Simulation summary

1. trigonal Ti₆O in P-31m, trigonal, (11-20) in-plane biaxial strain of -1.2%: PBEsol+DMFT electronic heat capacity coefficient γ 13.783 mJ/(mol K²)
2. MnB4, (010) film, about 11 Å thick, with C for the outermost B: PBEsol+DMFT electronic heat capacity coefficient γ 10.760 mJ/(mol K²)
3. tetragonal V₃As₂ in P4/m, tetragonal, (110) in-plane biaxial strain of -4.5%: PBEsol+DMFT electronic heat capacity coefficient γ 19.320 mJ/(mol K²)
4. trigonal Cu₂Ni₃Ag in P-3m1, trigonal: PBEsol+DMFT electronic heat capacity coefficient γ 37.284 mJ/(mol K²)
5. Mg3HfTi2Pd6 in Cmmm: PBEsol+DMFT electronic heat capacity coefficient γ 28.86 mJ/(mol K²)
6. orthorhombic AgMo in Pmma, orthorhombic: PBEsol+DMFT electronic heat capacity coefficient γ 5.126 mJ/(mol K²)
7. monoclinic CoSi (cobalt monosilicide) in C2/m, monoclinic: PBEsol+DMFT electronic heat capacity coefficient γ 4.764 mJ/(mol K²); vs expt.: CoSi (P213): Sommerfeld coefficient = 1 mJ/(mol K²) (at a low temperature, from the heat capacity, on a single crystal)
8. tetragonal AgNi₃Co₂ in P4/mmm, tetragonal, (001) in-plane biaxial strain of -0.75%: PBEsol+DMFT electronic heat capacity coefficient γ 151.14 mJ/(mol K²)
9. NiAs-type CoSb in P63/mmc, (11-20) surface, 5.7 Å film: PBEsol+DMFT electronic heat capacity coefficient γ 19.342 mJ/(mol K²)
10. orthorhombic Co₁₂MoTaTi₂ in Fmm2, orthorhombic: PBEsol+DMFT electronic heat capacity coefficient γ 79.01 mJ/(mol K²)
11. rhombohedral Bi₂Cr₃ in R-3m, rhombohedral: PBEsol+DMFT electronic heat capacity coefficient γ 11.290 mJ/(mol K²)
12. rhombohedral Rh₃CoCa₂ in R-3m, rhombohedral: PBEsol+DMFT electronic heat capacity coefficient γ 55.968 mJ/(mol K²)
13. hexagonal V₄C₂AsSe in P-6m2, hexagonal, cell parameters taken from Ti₄C₂AsSe: PBEsol+DMFT electronic heat capacity coefficient γ 25.832 mJ/(mol K²)
14. trigonal PbCoIrO₆ in P312, trigonal: PBEsol+DMFT electronic heat capacity coefficient γ 14.643 mJ/(mol K²)
15. NiAgIn2 in P-3m1: PBEsol+DMFT electronic heat capacity coefficient γ 4.372 mJ/(mol K²)
16. tetragonal Os₄MnV₅ in P4/mmm, tetragonal, cell parameters taken from V₅MnFe₄: PBEsol+DMFT electronic heat capacity coefficient γ 32.21 mJ/(mol K²)